At the SevenNet-l3i5 (machine-learned potential) level, ordered BeHg₀.₅Zn₀.₅S₂ (Cm) shows a cell volume per atom of 18.7 Å³/atom. According to r2SCAN, Ge/Y site exchange in Y₆Ge₃S₁₄ (P3) (charge: 0) has an energy cost of swapping two nearby atoms of 0.35 eV. According to rVV10, the tantalum sulfide TaS₂ (R-3m) (remark: without LO-TO splitting) has a top zone-centre optical mode of 361 1/cm. Experiment gives TaS2 (2H, P63/mmc) a highest zone-centre phonon of 400 cm⁻¹ (Raman spectroscopy). At the r2SCAN level, A15 V₃Au shows a net spin moment of 0.00 μB/atom. At the PBEsol level, Cs2K2Zn4Sb3P (Cm) (+1.6% uniaxial strain along [001]) shows an energy relative to the unstrained structure of 1.694 meV atom⁻¹ and a uniaxial normal stress (compression negative) of 1.120 GPa. According to r²SCAN+rVV10, PrH2 (Fm-3m) has a cell volume per atom of 14.2 Å³/atom. Experimentally, PrH2 (Fm-3m) has a volume of 13.80 Å³/atom (diffraction). At the r2SCAN level, Y₄NiZn₃ intermetallic (P4/mmm) shows a mean imaginary part of the interband dielectric function from 800 to 2500 nm of 27. At the PET-OMAD-S (machine-learned potential) level, a Zr₂N₂O(010) slab (C2/m) (6.4 Å thick) shows a surface energy σ of 1.25 J m-2. According to r²SCAN+U, the gadolinium molybdenum oxide Gd₅Mo₂O₁₂ (P1) has an avg. Bader charge (Gd) of 2.17 e, an avg. Bader charge (Mo) of 2.41 e and an avg. Bader charge (O) of -1.31 e. According to r2SCAN, PdPt9 (P4/m) has a B_0 of 255 GPa. At the r2SCAN level, A-site-ordered perovskite BiCu₃Mn₄O₁₂ shows a formation energy per atom of -1.56 eV per atom. At the r2SCAN level, the thulium copper antimonide Tm₆CuSb₂ (P-62m) (face: (0 0 1)) shows an area-averaged γ of the equilibrium crystal shape (ECS) of 1.08 J m-2, a proportion of the equilibrium particle surface occupied by the dominant facet type of 38 %, a flatness of the equilibrium crystal shape of 1, an elongation of the equilibrium crystal shape of 1.1 and a Wulff shape sphericity Ψ of 0.97. According to r2SCAN, the mercury gallium fluoride HgGaF₆ (P-1) has a cell volume per atom of 13.3 Å³/atom. According to r2SCAN, Ba₃Au₂Al₇ intermetallic (R-3m) has a G-modulus of 33.6 GPa, a Young's modulus E of 83.8 GPa, a Poisson ratio of 0.25, a theoretical density of 5.84 g/cm³, a K of 54.9 GPa and an elastic anisotropy (universal index) of 0.13. According to HSE06+SOC, the interface of gallium arsenide with GaP₀.₆₂₅Sb₀.₃₇₅ on GaAs(110) has a VBO (first layer relative to the second layer) of -0.259 eV and a theoretical bandgap of the first layer of 1.304 eV. At the r²SCAN with HSE06 band edges level, an oxygen-on-chlorine antisite (OCl) in BaSbO₂Cl (Cmcm) (defect formation energy minimized over growth conditions) (remark: further charges may be stable) shows a ΔE_f(q = -1) with the Fermi energy at the VBM of 3.07 eV. At the PBEsol+D3(BJ) level, ordered Mg₀.₅Zn₀.₅Se (R3m) (-2.4% biaxial strain parallel to (0001)) shows a theoretical minimum direct band gap of 1.578 eV. According to r2SCAN, CaV₂Ir₂ intermetallic (I4/mmm) has an avg. Bader charge (Ca) of 1.41 e, an avg. Bader charge (V) of 1.10 e and an avg. Bader charge (Ir) of -1.80 e. According to HSE06, Y₁₀O₉(O₂)₆ (C2/m) has a theoretical band-gap energy of 5.48 eV. According to r²SCAN+rVV10, La₄Bi₃ intermetallic (I-43d) has a density of states at the Fermi level with spin-orbit coupling of 0.67 per eV per atom. According to r²SCAN+rVV10, VPtGa intermetallic (P6₃/mmc) (remark: not the ground state; doubtful) has a formation energy per atom of -0.51 eV per atom. According to r²SCAN+rVV10, amorphous Hf84Mg16 oxide (remark: a learned potential made the glass) has an average Born dynamical charge of hafnium of 4.93 e, an average Born dynamical charge of magnesium of 2.19 e and an average Born dynamical charge of oxygen of -2.44 e. At the r2SCAN level, the (20-1) surface of CaV2O6 (C2/m) (ending in O over V) shows an O surface-atom displacement along the outward normal, referenced to the slab center of -0.06 Å. According to r2SCAN, the strontium palladium titanium oxide Sr₄PdTi₃O₁₂ (P-1) has a mean vibrational wavenumber of the Sr sublattice of 129 1/cm, a mean vibrational wavenumber of the Pd sublattice of 273 1/cm, a mean vibrational wavenumber of the Ti sublattice of 299 1/cm and a mean vibrational wavenumber of the O sublattice of 396 1/cm. According to r²SCAN+rVV10, Ca₃Pd₂ intermetallic (R-3) has a B_0 of 43 GPa. According to r²SCAN with HSE06 band edges, a bismuth/a-HfO₂ gate stack (remark: a learned potential made the glass; doubtful) has a barrier height Φ_Bp of 3.455 eV. At the r2SCAN level, the zirconium tin nitride Zr₄SnN₃ (P6₃/mmc) shows a G-modulus of 108 GPa, a Young's modulus E of 272 GPa, a Poisson ratio of 0.26, a theoretical density of 7.45 g/cm³, a K of 189 GPa and an elastic anisotropy (universal index) of 0.03. At the r2SCAN level, CaTi₂TeO₈ (C2/m) shows a B_0 of 96 GPa. At the HISS level, the silver tin telluride Ag₂SnTe₃ (Fdd2) shows a theoretical band-gap energy of 0.47 eV. When Ag2SnTe3 (phase not stated) is measured, the band gap is 0.08 eV (electrical). At the GW (G0W0 from PBEsol) level, chalcopyrite MgSiAs₂ shows a theoretical minimum direct band gap of 1.702 eV. As measured, MgSiAs2 (I-42d) has an optical gap of 1.83 eV (at an unstated temperature). At the r²SCAN+rVV10 shifted to the HSE06 gap level, Zn2TeSe (R3m) shows a refractive index at 589 nm (E ⊥ c) of 2.80 and an index of refraction along c at a wavelength of 589 nm of 2.92. According to HSE06, the lithium silver tin sulfide LiAgSn₂S₄ (Fmm2) has a theoretical band-gap energy of 0.00 eV.